DFT results

We ran SCAN+rVV10 on Hf₂TiSSe₅ [Cm] (at 3 GPa) and found that its cell volume per atom is 22.0 Å³/atom.
When electron transport in Ba₃Zr₂O₇ [I4/mmm] is calculated with r2SCAN+SOC, the peak thermoelectric power factor per relaxation time at 600 K for a thermopower magnitude of 100 μV/K or more is 15 ×10¹⁰ W/(m K² s) and the peak thermoelectric power factor per relaxation time at 900 K for a thermopower magnitude of 100 μV/K or more is 33 ×10¹⁰ W/(m K² s).
We ran r2SCAN+rVV10 on Ge₂BiNbO₆ [R3] and found that its lowest zone-center optical phonon frequency (negative if imaginary) is 32.42 cm^-1.
We ran r2SCAN-L on a Mn atom occupying a Fe lattice site in V₆FeIr [Pm3̄] (1 in 4) (remark: doubtful: it includes the strain energy of another functional's geometry) and found that its substitutional energy is -0.03 eV.
We ran r2SCAN+rVV10 shifted to the HSE06 gap on CsNaAg2Se2 [P-3m1] and found that its refractive index extrapolated to infinite wavelength is 2.52, its electronic part of the relative permittivity (ε_el) is 6.36, its real refractive index (589 nm) is 2.73, its optical anisotropy Δn in the long-wavelength limit is 0.383, its birefringence at 589 nm is 0.397 and its photon energy at which the direct absorption coefficient reaches 1 μm⁻¹ is 1.17 eV.
When Cd₃BeO₄ [Pmn2₁] is calculated with r2SCAN, the powder d_eff is 16.4 pm/V, the maximum SHG coefficient d for parallel pump and harmonic polarizations is 24.9 pm/V and the Miller's delta is 0.268 pm/V.
We ran r2SCAN on a neutral Si vacancy defect in Hf₃Si₂ [P4/mbm] (Si-rich) and found that its unrelaxed formation energy E_f is 3.65 eV.
We ran r2SCAN+rVV10 on stannite Ag₂ZnSnTe₄ and found that its principal EFG component V_zz at the Sn site is 1.87 ×10²¹ V/m², its EFG asymmetry parameter η at the Sn site is 0.00, its principal EFG component V_zz at the Te site is 42.8 ×10²¹ V/m² and its EFG asymmetry parameter η at the Te site is 0.54.
When SnSi5C2Ge4 [P3m1] is calculated with PBEsol, the electronic density of states near the Fermi level (within about 0.4 eV) is 0.105 states/eV per atom.
When AuSbO4 [C2/c] is calculated with r2SCAN, the mean Au Bader volume is 18.8 Å^3, the mean Sb Bader volume is 10.4 Å^3 and the mean O Bader volume is 15.6 Å^3.
When YAgGa [C2/m] is calculated with r2SCAN+rVV10, the heat of formation is -0.56 eV atom⁻¹.
We ran r2SCAN on K2AuTeO6 [C2/m] and found that its electronic density of states N(E_F) with SO coupling is 0.34 per eV per atom.
When Cu₂FeSiS₄ [I4̄2m] is calculated with r2SCAN (remark: not the ground state), the harmonic average of the effective mass of holes over crystal directions is 0.569 m₀ and the maximum site-projected spin moment is 3.327 μ_B. Measurements on Cu2FeSiS4 (Pmn21) find an ordered moment of 2.9 μB (for Fe, 2 K, neutron powder diffraction).
We ran r2SCAN on Bi3ScO6 [Ia-3] and found that its heat of formation is -1.80 eV atom⁻¹.
We ran HSE06 on a defect pair of a F atom occupying an O lattice site and interstitial O in α-aluminum oxide (remark: F_O–O_i(0) has rearranged away from the named sites) and found that its pair binding energy for neutral pair from neutral constituents (energy released on pairing) is 5.22 eV.
When C₂₂H₂₄Eu₂O₁₆ [P1̄] is calculated with r2SCAN+rVV10, the bulk elastic modulus is 30 GPa.